Compound & Symmetry & Method & Result & experiment \\
\hline
cubic YMn2H6 & F-43m, #216 & DFT-r2SCAN & G 57.1 GPa; elastic modulus 143 GPa & - \\
L21 LaAu$_{2}$In & - & DFT-r2SCAN & G 11.0 GPa; elastic modulus 31.6 GPa; Poisson's ratio σ 0.44; calculated density 11.5 g/cm³; bulk modulus B 83.3 GPa; universal anisotropy 1.4 & - \\
monoclinic AlNbO$_{4}$ & C2/m & DFT-r2SCAN & G 121 GPa; elastic modulus 306 GPa & - \\
monoclinic Mn$_{2}$TiO$_{6}$ & C2/m & r2SCAN+U & G 81 GPa; elastic modulus 211 GPa & - \\
w-BN & P63mc & DFT-r2SCAN & G 405 GPa; elastic modulus 903 GPa; Poisson's ratio σ 0.12; calculated density 3.49 g/cm³; bulk modulus B 392 GPa; universal anisotropy 0.09 & density 3.49 g/cm³ (wurtzite, calculated from X-ray data), bulk modulus 375 GPa (synchrotron powder diffraction in a diamond anvil cell to 66 GPa); BN (cubic, F-43m): shear modulus 409 GPa (isotropic average), Poisson's ratio 0.12; BN (hexagonal, P63/mmc): Young's modulus 85.5 GPa (ceramic, 298 K, hot-pressed, parallel to pressing direction) \\
Sr2Ca3Ag2 & C2/m & DFT-r2SCAN & G 8.7 GPa; elastic modulus 23.1 GPa; Poisson's ratio σ 0.33; calculated density 3.34 g/cm³; bulk modulus B 22.1 GPa; universal anisotropy 1.3 & - \\
HoMnB4 & Pbam & DFT-r2SCAN & G 200 GPa; elastic modulus 446 GPa; Poisson's ratio σ 0.12; calculated density 7.62 g/cm³; bulk modulus B 192 GPa; universal anisotropy 0.14 & - \\
LaScSb & I4/mmm & DFT-r2SCAN & G 34 GPa; elastic modulus 85 GPa & - \\
triclinic Hg$_{7}$Cd$_{16}$IrSe$_{16}$S$_{8}$ & P1 & r2SCAN+rVV10 & G 14 GPa; elastic modulus 39 GPa & - \\
orthorhombic La$_{2}$Rh$_{2}$CuGe$_{3}$ & Amm2 & DFT-r2SCAN & G 62.1 GPa; elastic modulus 157 GPa; Poisson's ratio σ 0.26; calculated density 8.04 g/cm³; bulk modulus B 111 GPa; universal anisotropy 0.17 & - \\
orthorhombic Tc$_{3}$Co & Pmmn & DFT-r2SCAN & G 150 GPa; elastic modulus 385 GPa & - \\
orthorhombic La$_{2}$Rh$_{2}$Ga & Immm & DFT-r2SCAN & G 20.9 GPa; elastic modulus 58.3 GPa; Poisson's ratio σ 0.40; calculated density 8.33 g/cm³; bulk modulus B 92.9 GPa; universal anisotropy 1.3 & - \\
rhombohedral ScHf$_{4}$P$_{5}$ & R$\bar{3}$m & DFT-r2SCAN & G 83.7 GPa; elastic modulus 209 GPa; Poisson's ratio σ 0.25; calculated density 8.44 g/cm³; bulk modulus B 140 GPa; universal anisotropy 1.2 & - \\
Ni4ZnAl3 & P4/mmm & DFT-r2SCAN & G 71.7 GPa; elastic modulus 189 GPa; Poisson's ratio σ 0.32; calculated density 6.76 g/cm³; bulk modulus B 175 GPa; universal anisotropy 3.4 & - \\
rhombohedral LiErSe$_{2}$ & R$\bar{3}$m & DFT-r2SCAN & G 28.6 GPa; elastic modulus 71.0 GPa; Poisson's ratio σ 0.24; calculated density 6.09 g/cm³; bulk modulus B 44.7 GPa; universal anisotropy 0.62 & - \\
monoclinic Zr$_{2}$PdGa$_{3}$ & Cm & DFT-r2SCAN & G 63.8 GPa; elastic modulus 165 GPa; Poisson's ratio σ 0.29; calculated density 7.89 g/cm³; bulk modulus B 131 GPa; universal anisotropy 0.35 & - \\